First-principles data

## Cu2S3Si [Cmc21], -3% biaxial strain in (001), no Poisson relaxation
PBE0-1/3 results
remark: without LO-TO splitting
top zone-centre optical mode: 618 cm^-1

## BrClH2Na4 [P2/m], at 6 gigapascals
DFT (PBEsol) results
remark: without LO-TO splitting
top zone-centre optical mode: 823 cm^-1

## SiSe2 [I4/mcm]
r2SCAN+rVV10 results
remark: without LO-TO splitting
top zone-centre optical mode: 503 cm^-1
measured: SiSe2 (bulk chain structure of edge-sharing tetrahedra, Ibam): highest zone-centre phonon 515 cm⁻¹ (Raman)

## CCdTi2 MAX phase
r2SCAN meta-GGA results
remark: without LO-TO splitting
top zone-centre optical mode: 635 cm^-1